Simulation summary

With PET-OMAD-S (machine-learned potential), we obtain for Cu₄TiTe₄ (I4̄2m) (at p = 2 GPa) an atomic volume of 22 A^3/atom.
With r²SCAN, we obtain for Ga₂AlAsSb₂ (P3m1) (+2.25% [0001] uniaxial strain) an atomic volume of 27 A^3/atom.
In the lab, Sr2MgSi2O7 (P-421m) shows a volume of 13.81 Å³/atom (293 K, diffraction). Calculations on Sr-åkermanite (Sr2MgSi2O7) (P-421m) with r2SCAN+D4 yield an atomic volume of 14 A^3/atom.
Calculations on Nb₆FeAl₂ (P6̄2m) with PET-OMat-S (machine-learned potential) yield an atomic volume of 17 A^3/atom.
With PET-OMat-S+D3(BJ) (machine-learned potential), we obtain for Al₇NP₃As₃ (R3m) an atomic volume of 20 A^3/atom.
With r²SCAN, we obtain for CaHfO3 (Cmcm) an atomic volume of 12 A^3/atom.
With GGA-PBEsol, we obtain for Na3LaTa4O12 (Im-3) an atomic volume of 12 A^3/atom.
With PET-OMAD-S (machine-learned potential), we obtain for NbAg₄ (I4/m) (-3% biaxial strain parallel to (001)) an atomic volume of 16 A^3/atom.
With r²SCAN, we obtain for TiMoMn₂ (Fm3̄m) an atomic volume of 13 A^3/atom.
Calculations on SrNi₂Si₂ (I4/mmm) (-3.6% biaxial strain parallel to (001)) with MS0 yield an atomic volume of 16 A^3/atom.
With r²SCAN, we obtain for TaNi₂Ru (I4/mmm) an atomic volume of 13 A^3/atom.
With r²SCAN, we obtain for BiScWO6 (P-31c) an atomic volume of 13 A^3/atom.
When Rb2Zn(SeO4)2·6H2O (P21/c) is measured, the volume is 11.69 Å³/atom (293 K, diffraction). With r²SCAN, we obtain for Tutton salt Rb₂Zn(SeO₄)₂·6H₂O an atomic volume of 12 A^3/atom.
With r2SCAN+rVV10, we obtain for C₁₀H₁₂Br₄CoN₂ (P1̄) an atomic volume of 13 A^3/atom.
With GGA-PBEsol, we obtain for Ti₃HfCN₃ (P4/mmm) (+4.5% [110] uniaxial strain) an atomic volume of 10 A^3/atom.
With r2SCAN+U, we obtain for CuPtO₂ (Cmme) an atomic volume of 12 A^3/atom.
With r²SCAN, we obtain for Li₃AgI₄ (I4̄2m) an atomic volume of 33 A^3/atom.
Calculations on HfMo3Mn8 (P3m1) with r²SCAN yield an atomic volume of 14 A^3/atom.
Calculations on Sc₄Pd₃Au (R3̄m) with r²SCAN yield an atomic volume of 18 A^3/atom.
Calculations on LiMn₃S₄F₂ (P3̄m1) with rVV10 yield an atomic volume of 16 A^3/atom.
With r2SCAN+U, we obtain for Fe₃VO₇ (R3) an atomic volume of 12 A^3/atom.
Calculations on CdZn₃O₄ (R3̄m) with GGA-PBEsol yield an atomic volume of 11 A^3/atom.
Calculations on TaMo₇ (P4/mmm) with EAM (force field) yield an atomic volume of 16 A^3/atom.
With PET-OMat-S (machine-learned potential), we obtain for Co4Pd4PtNi4 (I4/m) an atomic volume of 13 A^3/atom.